Calculations on NaSr₄B₃N₆ (space group Im3̄m, #229) with PBE yield an E_f of -1.05 eV/atom. Calculations on rock-salt ZnO (space group Fm-3m) with LDA yield an E_f of -1.59 eV/atom. In experiments on ZnO (hexagonal, P63mc), the formation enthalpy is -350.5 kJ/mol (298 K). With LDA, we obtain for Rh₃Ni (space group P6̄m2, #187) an E_f of 0.08 eV/atom. Calculations on AlPO4 (space group I-43m) with r2SCAN yield an E_f of -2.83 eV/atom. In the lab, AlPO4 (P3221) shows a formation enthalpy of -1734 kJ/mol (298.15 K, HF solution calorimetry of Juza et al.).